Experimentally, KF (Fm-3m) has a Poisson's ratio of 0.28, a longitudinal speed of sound of 4.651 km/s (rock salt, 298 K, Hill average of single-crystal constants, ultrasonic pulse), a transverse speed of sound of 2.59 km/s (at 298 K) and a Debye temperature of 336 K (cubic). At the PBE level, potassium fluoride [Fm3̄m] shows a ν_H of 0.261, a polycrystalline longitudinal sound velocity of 4.630 km s⁻¹, a v_t (polycrystal) of 2.633 km s⁻¹ and a Debye temperature from elastic wave velocities of 321.4 K. According to PBEsol, BaZn2Si2 [I4/mmm] (on the lattice of BaMg2Si2) has an average nearest-neighbor distance of 2.839 Å and an average distance from the Zn site to its 4 nearest neighbors of 2.704 Å. At the r2SCAN+rVV10 level, LiCrSn2Se6 [C2/m] shows an average volume per atom of 23.7 Å³/atom. According to r2SCAN+rVV10, RbCrTe₂ [R3m] has a volumetric mass density of 5.34 g cm⁻³, an energy relative to competing phases of -23 meV atom⁻¹ and an energy of cohesion of 3.19 eV per atom. At the Boltzmann equation in PET-OMAD, on a structure that the potential relaxed and DFT didn't level, arsenopyrite-type RuSbTe [P21/c] (temperature: 300) shows a ratio of coherences' conductivity κ_C to total lattice thermal conductivity at 300 K (Boltzmann equation, machine-learned force field) of 1 %, a Γ_4ph/Γ_total of heat-carrying modes (300 K, BTE, ML potential) of 3 % and a κ-weighted median phonon MFP (MLIP, BTE, 300 K) of 81.3 nm. According to PBEsol, Reuss's bound at 300 K, Cu₂Al₂Si₃P₇ [C2] has a PBEsol Reuss bulk modulus K_R at 300 K of 95.7 GPa. According to SevenNet-l3i5+D3(BJ) (machine-learned potential), ScIn₂GaO₆ [R3] (uniaxial [11̄00] strain of +2%) has an average volume per atom of 12.0 Å³/atom. When unstrained CdTe (zincblende, F-43m) is measured, the electron mass is 0.11 m_e (300 K). At the PBE+D3(BJ)+SOC level, zinc-blende CdTe [F-43m] (-1.2% biaxial strain in the (001) plane) shows an electron band mass of 0.05 mₑ. According to PBE, vanadium monoarsenide [P6₃/mmc] has a formation energy of -0.46 eV per atom. According to PBEsol, dry ice (carbon dioxide) has a formation energy of -1.33 eV per atom. At the linear response in PBEsol level, Lu₂NiPd [Fm3̄m] shows an electron-phonon coupling constant λ of 0.28. Experimentally, SnI2 (C2/m) has a formation enthalpy of -144 kJ/mol, or -0.497 eV per atom (at 298 K, from heats of solution). At the r2SCAN+rVV10 level, SnI2 [P-3m1] shows a formation energy of -0.52 eV per atom.